{"compound": "Gd2(BO3)F3", "space_group": "P21/c", "system": "155Gd Mössbauer spectrum", "method": "r2SCAN", "average isomer shift relative to the SmPd3 source [mm/s]": 0.61}
{"compound": "KSrBiCl6", "space_group": "P-31c, #163", "method": "r2SCAN+rVV10", "formation energy per atom [eV/atom]": -2.0}
{"compound": "Mo3Ir", "space_group": "Pm-3n", "system": "(310) surface", "method": "r2SCAN", "workfunction [eV]": 4.4}
{"compound": "hexagonal tantalum diboride", "method": "PBE+D3", "incompressibility [GPa]": 320, "observed": "bulk modulus = 336.3 GPa (AlB2-type hexagonal, powder, equation of state from high-pressure X-ray diffraction)"}
{"compound": "Y4ZrN5", "space_group": "I4/m, #87", "method": "r2SCAN", "Y 4d electron count per atom (filled states)": 1.5, "barycentre of the filled part of the Y 4d band referenced to the Fermi energy [eV]": -3.68, "Zr 4d electron count per atom (filled states)": 2.2, "barycentre of the filled part of the Zr 4d band referenced to the Fermi energy [eV]": -3.99, "N 2p electron count per atom (filled states)": 4.2, "barycentre of the filled part of the N 2p band referenced to the Fermi energy [eV]": -3.69}
{"compound": "1T-hafnium disulphide", "system": "Ir-for-Hf substitution (Ir_Hf), 1 in every 9 substituted", "method": "PBEsol", "cell spin magnetic moment [Bohr magnetons]": 0.999, "maximum spin magnetic moment on a single atom [Bohr magnetons]": 0.318}
{"compound": "CaZrGe", "space_group": "P4/nmm, #129", "method": "PBEsol", "magnetic moment per atom [μB/atom]": 0.0}
{"compound": "CsCaSb", "space_group": "P4/nmm", "method": "r2SCAN+rVV10 shifted to the HSE06 gap", "computed offset of the absorption onset above the band gap [eV]": 0.20, "photon energy at which the direct absorption coefficient reaches 10 μm⁻¹ [eV]": 2.70, "coefficient of direct absorption for 589 nm light [per μm]": 0.00, "maximum theoretical PV efficiency for a 0.5-micrometer-thick absorber (direct absorption only) [%]": 10.6}